Task: estimate the r²SCAN with HSE06 band edges result for O vacancy in Sr2ZnSi2O7 (P-421m) (site 4e at 0.36 0.86 0.74, in the growth that favours it most) (remark: further charges may be stable).
Answer: formation energy at the VBM for charge state +2 -3.16 eV, formation energy at the VBM for charge state +1 -0.42 eV and formation energy at the VBM for charge state 0 2.34 eV

Task: estimate the r²SCAN+U result for Ba₂CoRuO₆ (C2/m, monoclinic).
Answer: root-mean-square displacement of ruthenium atoms along a at 298 K 0.058 Å, b-axis RMS displacement of Ru at 298 K 0.059 Å, root-mean-square displacement of ruthenium along the c axis at 298 K 0.058 Å, root-mean-square displacement of oxygen atoms along a at 298 K 0.083 Å, b-axis RMS displacement of O at 298 K 0.085 Å and root-mean-square displacement of oxygen along the c axis at 298 K 0.085 Å

Q: What does SCAN give for Tl₂Hg₃Se₄ (C2/c, monoclinic)?
A: The volume is 29.0 Å³ per atom.
Experimentally, it has a volume of 27.26 Å³/atom (293 K, diffraction).

Task: estimate the PBEsol+DMFT result for Sr2FeTaO6 (P4/mmm) (+2% biaxial strain in the (001) plane).
Answer: maximum PM-phase persistent d-shell moment 4.638 μ_B and largest unscreened (instantaneous) d-shell local moment 4.673 μ_B

Task: estimate the DFT-r2SCAN result for Na2CaRuO4 (Imma).
Answer: mean Bader basin volume V_Bader of Na 8.0 Å3, mean Bader basin volume V_Bader of Ca 11.0 Å3, mean Bader basin volume V_Bader of Ru 11.7 Å3 and mean Bader basin volume V_Bader of O 14.2 Å3

Q: What does DFT-r2SCAN give for Li₂SrGeSe₂S₂ (Fmm2, orthorhombic)?
A: The conduction-band effective mass is 0.42 m_0.

Q: What does DFT-r2SCAN give for Mn₂InCr₃Se₈ (R3̄m, rhombohedral)?
A: The avg. on-site spring constant k of Mn is 97 N/m, the avg. on-site spring constant k of In is 120 N/m, the avg. on-site spring constant k of Cr is 157 N/m and the avg. on-site spring constant k of Se is 120 N/m.

Task: estimate the r²SCAN+rVV10 result for RbKRuCl₆ (P312, trigonal).
Answer: magnetic moment per atom 0.00 Bohr magnetons per atom

Task: estimate the DD-RSH-CAM result for silicon incorporated on the boron sublattice (SiB) in YBO₂Se (Cmc2₁, orthorhombic).
Answer: (+/0) defect level above the top of the valence band 2.13 eV, (+/0) defect level below the bottom of the conduction band 2.18 eV, (0/-) defect level above the top of the valence band 2.40 eV and (0/-) defect level below the bottom of the conduction band 1.91 eV

Q: What does G₀W₀@r²SCAN give for half-Heusler TiPtGe (F-43m) (start: r²SCAN)?
A: The lowest direct Eg^QP (G0W0 from r2SCAN) is 2.06 eV and the direct QP gap minus fundamental QP gap (G_0W_0 from r2SCAN) is 0.86 eV.

Task: estimate the DFT-r2SCAN result for La2AgAl7 (P-4m2).
Answer: σ_abs/V for a small spherical nanoparticle in water at λ = 400–700 nm 12 μm²/μm³ and σ_abs/V for a small spherical nanoparticle in water at λ = 700–1350 nm 3.8 μm²/μm³

Q: What does DFT-r2SCAN give for hemimorphite (Zn₄Si₂O₇(OH)₂·H₂O)?
A: The E_f is -1.88 eV atom⁻¹.
As measured, it has a formation enthalpy of -3865 kJ/mol for Zn4Si2H4O10 (298.15 K, melt solution calorimetry).

Task: estimate the r²SCAN+rVV10 result for Cs₃As₂Cl₉ (P3̄m1, trigonal).
Answer: n-type DOS effective mass 1.8 m_0, conduction band effective density of states Nc at 300 K 5.9e+19 per cm³, energy of the next conduction band above the lowest one 0.09 eV, hole mass 1.1 m_0, density of states effective mass of holes 1.4 m_0 and effective density of states in the valence band at 300 K 4.1e+19 per cm³

Task: estimate the DFT-r2SCAN result for Ta₂W₄C₃N₃ (P3m1, trigonal).
Answer: bulk modulus B0 377 GPa

Task: estimate the DFT-r2SCAN result for RbSnPO₄ (P2₁/m, monoclinic).
Answer: E_f -2.19 eV atom⁻¹

Task: estimate the DFT-r2SCAN result for V₂CoIr₉ (P4/mmm, tetragonal).
Answer: C11 539 GPa, C12 230 GPa, C13 232 GPa, C33 530 GPa, C44 250 GPa and C66 265 GPa

Task: estimate the r²SCAN with HSE06 band edges result for antimony incorporated on the germanium sublattice (SbGe) in pseudowollastonite-type BaGeO₃ (site 8f at 0.12 0.46 0.25).
Answer: ZPL (h⁺ capture at q = 0) 2.93 eV, Franck–Condon shift for hole capture at charge 0 1.70 eV, average phonon energy for hole capture in charge state 0 47 meV, lower bound on the electron–phonon coupling strength (Huang–Rhys S) for hole capture at defect charge 0 36.6 and photoluminescence peak energy for radiative recombination of a valence-band hole with the defect in charge state 0 1.23 eV

Task: estimate the DFT-HSE06 result for NaLuMo₂O₈ (I4̄, tetragonal).
Answer: theoretical electronic band gap 4.51 eV

Q: What does r²SCANh give for BaErAl₃SiO₃N₄ (P6₃mc, hexagonal) (remark: 4f levels left out)?
A: The theoretical electronic band gap is 3.91 eV.

Q: What does r²SCAN+rVV10 give for EuInCl₃ (Cmcm, orthorhombic)?
A: The principal EFG component Vzz at the Eu site is 6.46 ×10²¹ V/m², the quadrupole asymmetry parameter for europium is 0.40, the absolute value of the nuclear quadrupole coupling constant of europium is 141 MHz, the highest pure quadrupole resonance frequency of europium is 41.1 MHz, the principal EFG component Vzz at the In site is 1.61 ×10²¹ V/m² and the quadrupole asymmetry parameter for indium is 0.39.

Q: What does DFT-r2SCAN give for La₃CoC₄ (C2/m, monoclinic) (remark: metallic, and in good metals electrons carry most of the heat)?
A: The ratio of bulk modulus to shear modulus is 2.93, the speed of sound (longitudinal) is 4.76 km s⁻¹, the transverse sound velocity is 2.30 km s⁻¹, the mean sound speed is 2.59 km s⁻¹, the TD is 300 K and the glass limit of κ_lat is 0.79 W/mK.

Task: estimate the DFT-PBEsol result for zirconium incorporated on the titanium sublattice (ZrTi) in antiperovskite Ti₃AlC (1 in 24).
Answer: substitution energy E_sub 0.43 eV

Q: What does DFT-r2SCAN give for La₅CoSi₂ (Pbam, orthorhombic)?
A: The imaginary part of the interband dielectric function at 3 eV is 13 and the imaginary part of the interband dielectric function at 5 eV is 7.6.

Q: What does DFT-HSE06 give for Na₂UGeSe₄ (P2/m, monoclinic)?
A: The theoretical smallest direct band-gap energy Eg,dir is 1.82 eV.